PBE+D3(BJ) run on trigonal MoSTe (P-3m1), two-dimensional crystal, 1 layer finished: cleaving energy = 0.58 J/m²
revPBE run on hexagonal AlTi2N (P6_3/mmc), +2.4% biaxial strain in the (0001) plane, other dimensions held finished: density of states within about 0.2 eV of the Fermi energy = 0.498 states/eV per atom
r2SCAN meta-GGA run on antifluorite copper(I) sulfide finished: formation energy from the elements = -0.12 eV atom⁻¹ [measured: Cu2S (phase not stated): formation enthalpy -79 kJ/mol, or -0.273 eV/atom (298 K)]
r2SCAN meta-GGA run on rhombohedral VMgO3 (R3c) finished: volume = 9.8 A^3/atom [measured: VMgO3 (Cmmm): volume 13.88 Å³/atom (diffraction)]
r2SCAN meta-GGA run on LiNbB4 (P6/mmm) finished: ρ_calc = 4.26 g/cm3, cohesion energy = 5.98 eV atom⁻¹, N(E_F) = 0.10 per eV per atom
PBEsol, at 300 K with vibrations run on hexagonal Lu2CSb (P6_3/mmc) finished: PBEsol volume at 300 K including vibrational effects = 19.74 A^3/atom
PET-MAD-S 1.6 (machine-learned potential) run on tetragonal WRuN (P4/nmm) finished: lowest optical phonon frequency at Γ (imaginary shown as negative) = 77.46 cm^-1
r2SCAN meta-GGA run on tetragonal iron monosilicide (I-4m2) finished: volume = 13.2 A^3/atom